Calculated properties

Calculations on KV2F6 (Fm-3m) with r2SCAN meta-GGA yield a crystal density of 3.34 g/cm3, a cohesion energy of 4.93 eV atom⁻¹ and a density of states at the Fermi level of 0.53 per eV per atom. With DFT (PBEsol), we obtain for AgAlO2 (P63/mmc) a static relative permittivity of 10.6. Calculations on In$_3$Ba$_3$Ge$_{20}$ (P4$_2$/mmc) with r2SCAN meta-GGA yield a formation energy per atom of -0.20 eV atom⁻¹. Calculations on rock-salt HfN (Fm-3m) with DFT (PBEsol) yield a bulk modulus B of 294 GPa. In experiments on it, the bulk modulus is 306 GPa (rock salt, from single-crystal elastic constants). Calculations on YAu (Pm-3m) (on the lattice of YCu) with DFT (PBE) yield a density of states within about 0.2 eV of the Fermi energy of 0.605 states/eV per atom and a ⟨v$_F$⟩ of 6.195 10⁵ m/s. Calculations on V$_2$Cr$_3$TlSe$_8$ (C2/m) with r2SCAN meta-GGA yield a formation energy per atom of -0.86 eV atom⁻¹. With r2SCAN meta-GGA, we obtain for Cs2RbYF6 (Fm-3m) a magnetic moment per atom of 0.00 μ_B/atom. With r2SCAN meta-GGA, we obtain for OsScB$_2$ (Pnma) a modulus of elasticity in shear of 139.2 GPa and a Young's modulus of 350 GPa. With r²SCAN+rVV10, we obtain for CrAlO$_4$H$_2$ (P-3m1) a crystal density of 3.78 g/cm3, a formation energy with respect to competing phases of 39 meV per atom and a cohesion energy of 5.17 eV atom⁻¹. With B3LYP, we obtain for zinc-blende CdTe (F-43m) (+1% biaxial strain in the (111) plane) a calculated smallest valence-to-conduction band gap at the same k-point of 1.558 eV. In experiments on unstrained CdTe (F-43m), the band gap is 1.47 eV (direct). Calculations on HfNi4Be4 (P42/nmc) with r2SCAN meta-GGA yield a calculated energy band gap of 0.00 eV. Calculations on Nb$_2$HfN$_3$ (I4/mmm) with DFT (PBEsol) yield a formation energy per atom of -1.49 eV atom⁻¹. With r²SCAN+U, we obtain for TcMnBa$_2$O$_6$ (R-3m) a largest atomic magnetic moment of 2.58 Bohr magnetons and a net magnetization of 0.00 T. With DFT (PBEsol), we obtain for NbAlC$_2$ (P-6m2) (remark: doubtful) an intrinsic resistivity at 300 K of 50.4 μΩ·cm. With DFT (PBE), we obtain for LiF (Fm-3m) (+1.5% [001] uniaxial strain, lateral dimensions fixed) an elastic strain energy of 0.635 meV per atom and a longitudinal stress in uniaxial tension (+) or compression (−) of 1.562 GPa. With r2SCAN meta-GGA, we obtain for PrKGeSe$_4$ (P2$_1$) a mean atomic volume of 30.2 A^3/atom. As measured, PrKGeSe4 (P21) has a volume of 29.20 Å³/atom (298 K, diffraction). With HSE06 hybrid DFT, we obtain for NaAlP2S6 (P-31c) a calculated energy band gap of 3.56 eV. Calculations on Cr2FeTlO8 (C2/m, #12) with r2SCAN meta-GGA yield a largest atomic magnetic moment of 3.84 Bohr magnetons, a net magnetization of 0.00 T and an energy of the lowest non-ferromagnetic order relative to the ferromagnetic state of -16 meV per magnetic atom. Calculations on Cr4NiB4H (Immm) with r2SCAN meta-GGA yield a largest atomic magnetic moment of 1.82 Bohr magnetons, a net magnetization of 0.00 T, an unsigned degree of spin polarisation at E$_F$ of 0.0 % and an energy of the lowest non-ferromagnetic order relative to the ferromagnetic state of -135 meV per magnetic atom. With r²SCAN+rVV10, we obtain for Mo4O9 (P3m1) a mean atomic volume of 15.7 A^3/atom. With HSE06@PBE, we obtain for ZnBeS$_2$ (R3m) (+1.5% [0001] uniaxial strain, lateral dimensions fixed) a calculated smallest valence-to-conduction band gap at the same k-point of 4.383 eV. With r²SCAN+rVV10, we obtain for Na3MoO3N (Cm) a magnetic moment per atom of 0.00 μ_B/atom. Calculations on NiCuF$_6$ (P-1) with r2SCAN meta-GGA yield a formation energy per atom of -1.79 eV atom⁻¹. Calculations on AlCu$_3$Li$_2$ (R-3m) with PBEsol with the coupling to phonons yield an electronic specific heat coefficient γ of 6.59 mJ/(mol K²). Calculations on NiRhP3S (Pc) with r2SCAN meta-GGA yield a mean atomic volume of 14.4 A^3/atom. Calculations on GaPbBr$_3$ (R3c) with r2SCAN meta-GGA yield a crystal density of 4.69 g/cm3 and a cohesion energy of 2.75 eV atom⁻¹. Calculations on Al$_2$NP (Pmc2$_1$) with DFT (PBEsol) yield a calculated smallest valence-to-conduction band gap at the same k-point of 0.622 eV. Calculations on AlMgCsF$_6$ (F-43m) with r2SCAN meta-GGA yield a mean atomic volume of 13.9 A^3/atom. With optB88-vdW, we obtain for GePb$_2$O$_6$ (C222) a m$_e$* of 0.33 m0. Calculations on LaGeBr (P-3m1) with r²SCAN+rVV10 yield a magnetic moment per atom of 0.00 μ_B/atom. Calculations on MnVTa$_2$ (P2/m) (under biaxial strain of -1% in the (001) plane) with DFT (PBE) yield a distance from Mn to its farthest first-shell neighbor of 3.192 Å and a lattice strain perpendicular to the (001) planes of 1.164 %. With rev-vdW-DF2, we obtain for rock-salt RbI (Fm-3m) a calculated energy band gap of 3.59 eV. In the lab, RbI (Fm-3m) shows a band gap of 6.24 eV (from Wannier series limit, n=1 and 2 lines, optical exciton series).